Calculated properties

ZrFeCo (space group Imma); r2SCAN; reflectance at 450 nm: 55 %; reflectance at 550 nm: 59 %; reflectance at 633 nm: 58 %; reflectance at 650 nm: 59 %
CaSiN$_{2}$ (space group Cmce); AFQMC on cohesion (against r2SCAN); cohesive energy correction ΔE$_{coh}$ from AFQMC: -0.05 eV atom⁻¹
GaAl$_{2}$C (space group P3m1); r2SCAN; current spin polarisation (positive for majority spin): 0.00 %; lowest intraband plasma frequency over all polarization directions: 1.25 eV; max. eigenvalue of the ω$_{p}$ tensor: 6.01 eV; resistivity scaling figure of merit ρ$_{0}$ × λ: 17.9 10⁻¹⁶ Ω m²; best-axis resistivity scaling figure of merit ρ$_{0}$ × λ: 12.8 10⁻¹⁶ Ω m²; worst-axis ρλ product: 91.0 10⁻¹⁶ Ω m²
Ti5SiSb3 (space group P63/mcm); r2SCAN; electric field gradient V$_{zz}$ at Si: 3.67 ×10²¹ V/m²; EFG asymmetry (Si): 0.00; electric field gradient V$_{zz}$ at Sb: -10.3 ×10²¹ V/m²; EFG asymmetry (Sb): 0.66; size of the Sb NMR quadrupolar coupling C$_{Q}$: 135 MHz; maximum antimony nuclear quadrupole resonance (NQR) frequency: 37.8 MHz
ordered Cs$_{0.5}$Li$_{0.5}$PbCl$_{3}$ (space group P1); r2SCAN+rVV10; m*$_{DOS}$ (electrons): 2.0 m_e; effective DOS N$_{c}$ (T = 300 K): 7.3e+19 cm⁻³; energy separation between the two lowest conduction bands: 0.40 eV; hole effective mass: 0.65 m_e; hole density-of-states effective mass: 0.71 m_e; hole effective density of states (Nv) at 300 K: 1.5e+19 cm⁻³
TmAu$_{2}$ (space group I4/mmm); r2SCAN; CIE L*: 80; a*: -8; CIE 1976 b* coordinate: 17; C* value in CIELAB color space: 19
Sc2RuPt (space group P4/mmm); r2SCAN; unscreened free-electron (Drude) plasma energy: 4.32 eV; minimum unscreened plasma energy over polarizations: 3.90 eV; lowest plasmon excitation energy: 11.79 eV; plasmonic quality factor −ε$_{1}$/ε$_{2}$ at 633 nm: 0.40; solar absorptance of an opaque sample: 40 %; light transmittance τ$_{v}$ of a 10 nm layer: 35 %
ZrO$_{2}$ (001) (tetragonal zirconia type)–Pb (111) interface; r2SCAN+rVV10 with HSE06 band edges; electron injection barrier: 0.941 eV
Y$_{2}$MnAl$_{3}$ (space group R$\bar{3}$m); r2SCAN + spin-orbit coupling; magneto-crystalline anisotropy energy density K$_{MCA}$: -0.19 MJ/m³; E$_{MAE}$: -0.15 meV per magnetic atom; spin contribution to the magnetization: 0.35 T
Ag$_{6}$SeS$_{2}$ (space group C2/m); r2SCAN; minimum silver–sulfur bond distance d$_{min}$: 2.46 angstrom; minimum silver–selenium bond distance d$_{min}$: 2.55 angstrom
Cs$_{5}$Au$_{4}$I (space group P4/mmm); r2SCAN; energy offset between the first and second valence bands: 0.36 eV
BCl (space group P4$_{2}$/nmc), external pressure of 2 GPa; HSE06+D3; V/N: 19.6 Å^3/atom; vs measured: BCl (P42/nmc) at ambient pressure: volume = 22.29 Å³/atom (diffraction)
amorphous Al59Y29Hf12 oxide; r2SCAN+rVV10 (remark: a learned potential made the glass; this method failed its lab check; its conductivities tend to be low); κ$_{AF}$(600 K): 1.18 W/mK
YBiSe$_{3}$ (space group R3m); phonons at Γ and the response to a field (r2SCAN+rVV10); total (electronic + ionic) dielectric constant passed to AMSET: 27.4; effective polar phonon energy: 19 meV
VWO$_{4}$ (space group I4$_{1}$md); r2SCAN+U; calculated density: 7.57 g/cm³
MgAu$_{2}$Al (space group Fm$\bar{3}$m); r2SCAN; g(E$_{F}$): 0.25 per eV per atom
ordered CsKCdTe$_{1.5}$Se$_{0.5}$ (space group C2); HSE06; calculated lowest direct bandgap: 1.496 eV
WAl6Ge (space group Pm-3); r2SCAN; electric field gradient V$_{zz}$ at W: 0.00 ×10²¹ V/m²; electric field gradient V$_{zz}$ at Al: 4.07 ×10²¹ V/m²; EFG asymmetry (Al): 0.18; size of the Al NMR quadrupolar coupling C$_{Q}$: 14.4 MHz; maximum aluminum nuclear quadrupole resonance (NQR) frequency: 4.30 MHz; electric field gradient V$_{zz}$ at Ge: 0.00 ×10²¹ V/m²
Ni2Pd8Ag (space group C2/m); r2SCAN; magnetisation μ$_{0M}$: 0.32 T; Fermi-level spin polarization: -50 %
Pd$_{5}$Au$_{4}$ (space group C2/m); r2SCAN; g(E$_{F}$): 0.85 per eV per atom
Ir$_{2}$O$_{2}$F$_{3}$ (space group C2/c); PBEsol (remark: without LO-TO splitting); highest phonon wavenumber at q = 0 (without LO–TO splitting): 776 1/cm
LaYAg2 (space group Amm2); r2SCAN+SOC; V/N: 26.7 Å^3/atom
CrH$_{2}$F$_{2}$ (space group C2/m); r2SCAN+U+rVV10; E$_{f}$: -1.55 eV atom⁻¹
Ag$_{2}$MnSb$_{2}$S$_{6}$ (space group C2/m); r2SCAN; density of states at the Fermi energy including spin-orbit interaction: 0.34 per eV per atom